{"formula": "tetragonal MnRb2F5", "sg": "P4/mmm, no. 123", "measured": "ordered moment 3.3 μB (for Mn, give or take 0.1, by neutron diffraction, on a powder)", "xc": "DFT (LDA)", "maximum spin magnetic moment on a single atom [μ_B]": 3.770}
{"formula": "trigonal VW3S6Se2", "sg": "P3m1, no. 156", "xc": "HSEsol", "maximum spin magnetic moment on a single atom [μ_B]": 1.101}
{"formula": "monoclinic NiCuSrF6(100) slab", "sg": "C2, no. 5", "case": "thickness t = 8.1 Å", "xc": "r2SCAN+rVV10", "maximum spin magnetic moment on a single atom [μ_B]": 1.748}
{"formula": "tetragonal CrO", "sg": "P42/mmc, no. 131", "case": "biaxial ε_∥ = -0.8%, (001) plane", "xc": "DFT-HSE06", "maximum spin magnetic moment on a single atom [μ_B]": 3.407}
{"formula": "Cu3SeF8", "sg": "C222", "xc": "MS1", "maximum spin magnetic moment on a single atom [μ_B]": 0.378}
{"formula": "WMo2S3Se3", "sg": "P3m1", "case": "neutral S-on-Mo antisite (next to 3 S and 3 Se), 36-atom cell", "xc": "DD-RSH-CAM", "maximum spin magnetic moment on a single atom [μ_B]": 0.274}
{"formula": "Ca2CoO3", "sg": "P-3m1", "case": "on the lattice of Ca2MnO3", "xc": "optB88-vdW", "maximum spin magnetic moment on a single atom [μ_B]": 2.555}
{"formula": "monoclinic Ta2MnO6", "sg": "C2/m, no. 12", "xc": "r2SCAN+rVV10", "maximum spin magnetic moment on a single atom [μ_B]": 4.328}
{"formula": "VSn2PtS8", "sg": "P-3m1", "case": "spins ferromagnetic", "xc": "rev-vdW-DF2", "maximum spin magnetic moment on a single atom [μ_B]": 1.176}
{"formula": "CrPt3", "sg": "P63/mmc", "case": "spins up-up-down-down", "measured": "CrPt3 (Pm-3m): ordered moment 2.22 μB (for Cr, 300 K, ordered alloy)", "xc": "DFT-PBEsol", "maximum spin magnetic moment on a single atom [μ_B]": 2.489, "total energy with respect to the solution started from parallel spins [meV per Cr atom]": 11.99, "average DOS within approximately ±0.4 eV of the Fermi level [states/eV per atom]": 1.338}
{"formula": "GaNiO3", "case": "film, in (001) orientation,, film thickness ca. 9 Å, {0001} surface in the underlying hexagonal setting, In substitution at the outermost Ga positions", "xc": "DFT-r2SCAN", "maximum spin magnetic moment on a single atom [μ_B]": 1.618}
{"formula": "Ag2MnTeO6", "sg": "R3", "xc": "mBEEF", "maximum spin magnetic moment on a single atom [μ_B]": 2.822, "median optical excitation energy [eV]": 4.799}
{"formula": "trigonal ZnVCaF6", "sg": "P312, no. 149", "case": "biaxial ε_∥ = +3.6%, (0001) plane", "xc": "LDA+U", "maximum spin magnetic moment on a single atom [μ_B]": 2.636}
{"formula": "NaLa2TaO6", "sg": "R3", "case": "neutral La vacancy (site 1 of 2), 30-atom cell", "xc": "DFT-r2SCAN", "remark": "doubtful: the cell, or its vacuum, may be too small for this result", "maximum spin magnetic moment on a single atom [μ_B]": 0.969}
{"formula": "trigonal Fe2CaBa3O9", "sg": "P-3m1, no. 164", "xc": "rMS-RPBEl", "maximum spin magnetic moment on a single atom [μ_B]": 2.291}
{"formula": "triclinic Ni3As2O8", "sg": "P-1, no. 2", "xc": "DFT-r2SCAN", "remark": "doubtful: the run may have ended in a false, metastable or unconverged electronic or spin state", "maximum spin magnetic moment on a single atom [μ_B]": 1.690}
{"formula": "orthorhombic Al4Ir3Co2", "sg": "Pmmm, no. 47", "case": "parallel spin configuration", "xc": "v2-sregTM", "maximum spin magnetic moment on a single atom [μ_B]": 1.917}
{"formula": "monoclinic VZnO3", "sg": "C2/c, no. 15", "case": "↑↓↑↓ spin stacking of (001) planes", "xc": "DFT-HSE06", "maximum spin magnetic moment on a single atom [μ_B]": 0.979}
{"formula": "monoclinic V3Ca2O8", "sg": "C2/m, no. 12", "case": "(001)-plane biaxial strain: +1.5%, cell clamped out of plane", "xc": "DFT-r2SCAN", "maximum spin magnetic moment on a single atom [μ_B]": 0.867, "energy difference ΔE with respect to the unstrained lattice [meV atom⁻¹]": 4.147, "half-trace of the in-plane stress tensor (compression negative) [GPa]": 2.223}
{"formula": "RbCrF6", "sg": "R-3", "case": "-3.6% biaxial strain in the (0001) plane, other dimensions held", "xc": "DFT-PBEsol", "maximum spin magnetic moment on a single atom [μ_B]": 0.886, "energy difference ΔE with respect to the unstrained lattice [meV atom⁻¹]": 4.494, "half-trace of the in-plane stress tensor (compression negative) [GPa]": -1.569}
{"formula": "wolframite-type MnMoO4", "sg": "P2/c", "xc": "LC-ωPBE", "maximum spin magnetic moment on a single atom [μ_B]": 4.543}
{"formula": "alpha-O", "xc": "r2SCAN+D3(BJ)", "maximum spin magnetic moment on a single atom [μ_B]": 0.659}
{"formula": "Fr2MoCuI6", "sg": "Fm-3m", "case": "at 1 GPa", "xc": "PBEsol+U", "remark": "not the ground state", "maximum spin magnetic moment on a single atom [μ_B]": 2.359}
{"formula": "tetragonal NdOI", "sg": "P4/nmm, no. 129", "xc": "rVV10", "remark": "doubtful", "maximum spin magnetic moment on a single atom [μ_B]": 2.876}